Th2Os3Al9 (space group No. 63) by r²SCAN, at 300 K with vibrations => equilibrium volume at room temperature (r2SCAN + phonons) 17.51 Å³/atom
OsSbP (space group No. 31) by DFT-HSE06 => calculated minimum vertical gap between the valence and conduction bands 1.64 eV
TlPb7S8 (space group Fm-3m) by DFT-PBEsol => mass density 7.79 g/cm^3, Fermi-level density of states 0.23 per eV per atom
KScTe2 (space group No. 166) by DFT (LDA) => lowest optical-branch frequency at the BZ center (negative for an imaginary mode) 97.18 cm-1
BaCO3 (barium carbonate) (space group No. 160), under uniaxial strain of +3% in the [0001] direction by GW (G₀W₀@PBE) => calculated band gap 6.93 eV
GaAl2P2As (space group No. 156) by PET-MAD-S 1.6 (machine-learned potential) => orientation-averaged phonon thermal conductivity at room temperature 41.61 W m⁻¹ K⁻¹, phonon thermal conductivity κph in the plane normal to c at room temperature 48.86 W m⁻¹ K⁻¹, κph ∥ c at room temperature 27.13 W m⁻¹ K⁻¹, directionally averaged lattice thermal conductivity at room temperature without isotope scattering 42.16 W m⁻¹ K⁻¹
Bi2SeTe2, sheet, 180°-twisted bilayer, Te-on-Te stacking by MACE-MPA-0+D3(BJ) (machine-learned potential) => binding energy per unit area between the two layers 0.265 J m⁻²
KNaPt3Cu (space group No. 160) by DFT-r2SCAN => mass density 10.94 g/cm^3, cohesive energy Ec 4.06 eV per atom, Fermi-level density of states 0.40 per eV per atom
Ti3Fe9Si4 (space group No. 166) by DFT-r2SCAN (remark: the magnetic order is undecided) => net magnetic moment μ 0.25 μ_B/atom
Na4OI2 (space group No. 139) by DFT-PBE => enthalpy of formation -1.27 eV per atom
NbCo2Si2 (space group No. 139) by DFT-r2SCAN => net magnetic moment μ 0.00 μ_B/atom
PtPBr (space group P3m1), sheet, 5 layers by PBE+D3(BJ) => energy of cleavage 0.41 J m⁻²
6H-cadmium iodide (space group No. 156), sheet, 2-layer-thick film by PET-OMAD-S+D3(BJ) (machine-learned potential) => energy of cleavage 0.37 J m⁻²
In8Ga2PNAs8 (space group No. 5) by DFT (LDA) => enthalpy of formation -0.20 eV per atom
Li4MoO5 (space group Cc) by DFT-r2SCAN => net magnetic moment μ 0.00 μ_B/atom
BrCl (space group P3121), start: r²SCAN by G₀W₀@r²SCAN => minimum direct G0W0 band gap (r2SCAN starting point) 3.19 eV, smallest vertical gap minus band gap by single-shot GW on r2SCAN orbitals 0.04 eV
Sn3SeI2Br2 (space group P-3m1) by DFT-r2SCAN => optical dielectric constant 8.09
ScBe3AlC3 (space group No. 160), (01-18) face by DFT-r2SCAN (remark: may be polar) => surface energy γ 1.60 J m⁻²
NaBaPo3 (space group No. 63) by r²SCAN+rVV10 => flat-surface solar absorptance 55 %, plasmonic figure of merit −ε′/ε″ at 555 nm 2.80, 555 nm reflectivity 40 %, luminous transmittance in daylight (10 nm film) 94 %, ΔR between polarizations at 555 nm 89 points
Pd2RuNiGe2 (space group No. 187), P = 2.5 GPa by DFT-PBEsol => relative volume change -1.204 %
AcNiSn2 (space group Cmcm) by DFT-r2SCAN => shear elastic modulus 39.6 GPa, tensile modulus 101 GPa
Bi6Sb2SeS11, sheet by HSE06@PBE (remark: doubtful: the k-points may have missed a band edge, or a crossing of bands) => calculated band gap 1.44 eV
ZnSnN2 (space group P-6m2), neutral H interstitial, 32-atom cell by DFT-PBEsol => greatest distance moved by any host atom 0.682 Å
LaB3O6 (lanthanum metaborate) (space group No. 146) by DFT-HSE06 => net magnetic moment μ 0.00 μ_B/atom
Heusler LiNi2Sn by PET-OMAD-S (machine-learned potential) => c11 112.5 GPa, c12 122.3 GPa, c44 72.15 GPa
NiSeS (space group No. 198) by r²SCAN linear response => Weiss constant θ from linear-response Jij -456 K
LiGaS2 (space group I-42d) by r²SCANh => atomic volume 20.0 Å³/atom [experiment: LiGaS2 (Pna21): volume 20.01 Å³/atom (diffraction)]
ordered ZnS0.75Se0.25 (space group No. 215) by PBE+D3 => atomic volume 20.2 Å³/atom
half-Heusler HfPtGe (space group F-43m) by DFT (LDA) => lowest optical-branch frequency at the BZ center (negative for an imaginary mode) 177.1 cm-1, average high-frequency dielectric constant 16.83, directionally averaged long-wavelength refractive index 4.102, birefringence Δn (ne − no) 0.000
A15 Nb3Sb by r²SCAN, for the best-conducting or the mean polarisation => lowest plasmon energy (best-conducting or mean polarization) 20.69 eV
C12N8S2 (space group No. 58) by r²SCAN+D4 => calculated band gap 1.69 eV
ZrCd2Tl (space group P4/mmm) by DFT-r2SCAN => mass density 9.96 g/cm^3, cohesive energy Ec 2.63 eV per atom, Fermi-level density of states 0.38 per eV per atom